First-principles data

We ran r2SCAN+SOC on HfPo [#194] and found that its density of states within about 0.2 eV of the Fermi level is 0.299 states/eV per atom.
When a MAX-phase Ti2AlN (0001) contact on spinel magnesium scandium sulfide (100) is calculated with r2SCAN+rVV10 with HSE06 band edges (remark: this method failed a lab check: a barrier's change between two metals on one substrate), the hole barrier is 2.35 eV.
We ran r2SCAN + SOC on Pt6NiMn [#123] and found that its orbital moments (spins along c, Ni) is 0.047 μB.
We ran r2SCAN with hybrid band edges on amorphous Al0.7La0.3O1.5/4H-SiC (remark: a learned potential made the glass; this method failed a lab check: barrier for electrons) and found that its electron barrier is 1.032 eV.
When Pb7SeBr12 [#148] is calculated with r2SCAN+rVV10, the volume is 36.6 Å³ per atom.
When La6Mg2CoRu [Fm-3m] is calculated with r²SCAN, the volume is 32.4 Å³ per atom.
When SnIn3Ag4Sr2 [#115] is calculated with r²SCAN, the wavelength (dip in reflectance) is 420 nm and the reflectance (dip in reflectance) is 41 %.
We ran r2SCAN+rVV10 on MgY3Ca3Se8 [#166] and found that its daylight through a 10 nm film is 91 %, its width of hyperbolic range is 0.00 eV and its mean interband ε2 from 800 to 2500 nm is 0.23.
We ran HSE on GeP4S7 [#164] (remark: doubtful: it includes the strain energy of another functional's geometry) and found that its formation energy is 0.17 eV per atom.
When electron transport in AlAg2BSe4 [#82] is calculated with HSE06 + SOC, the highest power factor over relaxation time (300 K) is 1.6 ×10¹⁰ W/(m K² s), the highest power factor over relaxation time (600 K) is 4.4 ×10¹⁰ W/(m K² s) and the highest power factor over relaxation time (900 K) is 8.0 ×10¹⁰ W/(m K² s).
We ran r²SCAN on TaHfC2 [#129] and found that its shear modulus is 221 GPa and its Young's modulus is 529 GPa. In the lab, TaHfC2 (alloy, Fm-3m) shows a Young's modulus of 523.8 GPa.
When Ni3Pt2Pd3 [#160] (alternating spin-up and spin-down (11-20) planes) is calculated with rMS-RPBEl (remark: doubtful: it includes the strain energy of another functional's geometry), the energy relative to the ferromagnetic start is 111.0 meV per Ni atom.
We ran r²SCAN on TiO2-SiO2-BaO glass (molar ratio 80:15:5) (remark: a learned potential made the glass) and found that its static dielectric constant is 22.034.
We ran HSE on C16H12N2O4S [P-1] and found that its calculated band gap is 3.29 eV.
We ran r2SCAN+U on PuSr2Cl8 [#12] and found that its formation energy is -2.44 eV per atom.
When RhLiRb2Br6 [#164] (+1% uniaxial deformation along [11-20]) is calculated with GGA-PBEsol, the volume is 29.5 Å³ per atom.
When Bi3GaS6 [Cmc21] is calculated with r2SCAN and r2SCAN+rVV10, the highest polar longitudinal frequency is 373 cm-1.
When the monoclinic Co2Al9 (101)/monoclinic NdCuS2 (001) interface is calculated with r2SCAN+rVV10, the shortest distance across is 2.21 Å.
We ran HSE on ZnBe3SeTe3 [#6] (biaxial ε∥ = +1%, (100) plane) and found that its calculated smallest direct gap is 2.343 eV, its energy relative to the unstrained cell is 1.914 meV/atom and its mean in-plane stress, positive in tension is 1.336 GPa.
We ran r²SCAN on IrWTi4 [#164] and found that its states at Fermi level with spin-orbit coupling is 1.11 per eV per atom and its cohesive energy with spin-orbit coupling is 5.80 eV/atom.
We ran PET-OMat-S (machine-learned potential) on WTi4C2N3 [#160] (remark: without LO-TO splitting) and found that its highest zone-center phonon frequency is 680 cm⁻¹.
We ran r2SCAN+rVV10 on La5Sb2AsN [P4/mmm] and found that its permittivity at 633 nm (ε1) is 8.7 and its permittivity at 633 nm (ε2) is 6.4.
When CrIn3Na3Br8 [#12] is calculated with HSE, the sizes of the largest moments within atomic spheres (Cr) is 3.60 μB.
When Tb5Sm2Nd [#55] is calculated with r²SCAN, the resistivity times mean free path along worst axis is 15.8 ×10⁻¹⁶ Ω m².